Simulation summary

NaZnP (P-6m2) by DFT (r2SCAN) -> magnetization M 0.00 μB/atom
Ta$_2$WOs (P4/mmm, #123) by DFT (PBEsol) -> lowest principal resistivity ρ$_{min}$ at 300 K (phonon scattering only) 10.18 μΩ-cm, resistivity anisotropy ρ$_{max}$/ρ$_{min}$ 1.09, ρ$_{ph}$(77 K) from Ziman's resistivity formula 1.58 μΩ-cm, phonon-limited temperature coefficient of resistivity α (300 K) 0.36 % per K, Drude relaxation time at 300 K 22.6 fs, plasma frequency (PBEsol) 4.55 eV
Li$_3$Fe$_2$O$_5$ (Immm, #71) by DFT (r2SCAN) -> density ρ 4.21 g/cm³, cohesion energy 4.68 eV atom⁻¹, density of states at the Fermi energy 0.11 per eV per atom
CaCuSe2 (P4/mmm) by revPBE -> average electron speed at the Fermi level 6.884 10⁵ m/s
GaAl3As4 (P-43m) by DFT (PBEsol) -> enthalpy of formation -0.40 eV atom⁻¹
TaS$_2$ (R-3m, #166), two-dimensional crystal, 4-layer by PBE+D3(BJ) -> cleavage energy E$_{cl}$ 0.63 J/m2
double perovskite Cs$_2$AgInF$_6$ by DFT (r2SCAN) -> high-frequency dielectric constant 2.51, lowest optical phonon frequency ω$_{opt}$(Γ) 67 1/cm, maximum phonon frequency ω$_{max}$ at Γ (with NAC) 492 1/cm
Li5Cu10Al2Si3 (C2/m) by DFT (r2SCAN) -> density ρ 5.64 g/cm³, energy relative to the most stable decomposition products 26 meV atom⁻¹, cohesion energy 3.61 eV atom⁻¹, density of states at the Fermi energy 0.24 per eV per atom
TiSiN2O (Cc), on the lattice of GeSiN2O by HSEsol -> calculated electronic band gap 4.00 eV
Li3Pd4Pb (I4/mmm) by phonons alone in r²SCAN, at 300 K -> r2SCAN electron mean free path at 300 K 22.8 nm
YRhH$_3$ (Cmcm, #63), wavelength: 633, thickness: 10 by DFT (r2SCAN) -> lowest of the three principal plasma energies 0.62 eV, intermediate-to-maximum principal plasma frequency ratio 0.09, reflectance at 633 nm 57 %, negative of the ratio of the real to the imaginary part of the permittivity at 633 nm 0.00, color coordinate L* 76, CIELAB red–green component 2
Rb$_2$Na$_2$In$_2$O$_3$ (P-1, #2), (010) slab by HSE06, with the vacuum from r²SCAN+rVV10 -> surface ionisation energy calculated with HSE06 1.83 eV, surface HSE06 electron affinity 0.92 eV
GaBNP (P3m1, #156), biaxially strained by +1.5% in the (0001) plane by DFT (r2SCAN) -> effective mass of electrons 0.23 m0
Ta$_4$V$_2$Ni$_3$Si$_3$ (Amm2, #38) by DFT (r2SCAN) -> density ρ 11.14 g/cm³, cohesion energy 6.28 eV atom⁻¹, density of states at the Fermi energy 0.687 per eV per atom
rocksalt BaSe (Fm-3m, #225), at 1 GPa by DFT (PBEsol) -> Poisson's ratio from the Hill-averaged bulk and shear moduli 0.272, longitudinal wave velocity of the polycrystalline aggregate 3.838 km s⁻¹, transverse wave speed c$_T$ in a polycrystalline solid 2.148 km s⁻¹, θ$_D$ from elastic constants 218.8 K
B3O4NH2 (P1) by hybrid DFT (HSE06) -> enthalpy of formation -1.75 eV atom⁻¹
3R-WS$_2$ (R3m, #160) by HSE06@PBE -> calculated minimum direct band gap 2.400 eV [measured: smallest direct gap = 2.06 eV (3R, 77 K, A exciton transition energy, exciton binding not added)]
rock-salt TiC (Fm-3m) by optB88-vdW -> cell volume per atom 10.2 Å^3/atom [measured: volume = 10.13 Å³/atom (diffraction)]
GeSb$_2$Te$_4$, two-dimensional crystal by DFT (r2SCAN) -> calculated widest band gap in the vicinity of the Fermi level 0.504 eV, calculated gap between the highest occupied and lowest unoccupied levels 0.504 eV
AgScO$_2$ (P6$_3$/mmc, #194) by DFT (LDA) -> calculated electronic band gap 2.19 eV [measured: AgScO2 (R-3m): optical gap = 3.8 eV (powder, diffuse reflectance)]
NaTaSeF$_4$ (Pm, #6) by r²SCAN+rVV10 -> magnetization M 0.00 μB/atom
Ca$_2$AsH (P-3m1, #164) by DFT (PBE) -> magnetization M 0.00 μB/atom
hexagonal NbB$_2$, at 2 GPa by PET-OMAD-S (machine-learned potential) -> elastic tensor component C$_{44}$ 224.5 GPa, Poisson's ratio from the Hill-averaged bulk and shear moduli 0.206, longitudinal wave velocity of the polycrystalline aggregate 8.508 km s⁻¹, transverse wave speed c$_T$ in a polycrystalline solid 5.180 km s⁻¹, θ$_D$ from elastic constants 817.9 K [measured: NbB2 (P6/mmm) at ambient pressure: Debye temperature = 617 K (calorimetric, low temperature, acoustic modes only convention, low-temperature heat capacity)]
RbOH (Cmc2$_1$, #36) by PBEsol, at 300 K with vibrations -> V(300 K) from PBEsol including phonons 15.89 Å^3/atom
CaZn$_2$Sb$_2$ (P-3m1, #164) by rev-vdW-DF2 -> calculated electronic band gap 0.00 eV [measured: band gap = 0.26 eV (polycrystal, thermal gap from the Seebeck maximum)]
zinc-blende InP (F-43m), at 2 GPa by DFT (LDA) -> elastic tensor component C$_{44}$ 45.76 GPa, Poisson's ratio from the Hill-averaged bulk and shear moduli 0.316, longitudinal wave velocity of the polycrystalline aggregate 4.991 km s⁻¹, transverse wave speed c$_T$ in a polycrystalline solid 2.591 km s⁻¹, θ$_D$ from elastic constants 298.7 K [measured: InP (F-43m) at ambient pressure: longitudinal speed of sound = 5.13 km/s; InP (zincblende, F-43m): Poisson's ratio = 0.369 (single crystal, 300 K, stress and transverse strain within {111} plane, from measured elastic constants, ultrasonic wave velocities); InP (zincblende, F-43m) at ambient pressure: C44 = 45.6 GPa (300 K), transverse speed of sound = 3.1 km/s (300 K), Debye temperature = 424 K (200 K, calorimetric)]
10^19.4 cm⁻³ Nb-doped MoS$_2$ from growth at 675 °C and anion share 0.1 by VASP (PBEsol with hybrid band edges) -> decimal logarithm of the hole number density per cubic centimetre 18.20, supersaturation of the dopant -0.0369 eV
NaAuO2 (C2/m) by DFT (PBE) -> calculated electronic band gap 1.14 eV
Tl$_2$PdSe$_2$ (Pbam, #55) by rev-vdW-DF2 -> enthalpy of formation -0.36 eV atom⁻¹
Ti$_2$WAl$_5$ (P4/mmm, #123) by PET-OMAD-S (machine-learned potential) -> bulk modulus 124 GPa
RbClO$_3$ (R3m, #160) by DD-r²SCANH with spin-orbit coupling -> calculated electronic band gap 9.49 eV
La6OsI10 (P-1, No. 2) by hybrid DFT (HSE06) -> calculated lowest direct bandgap 0.65 eV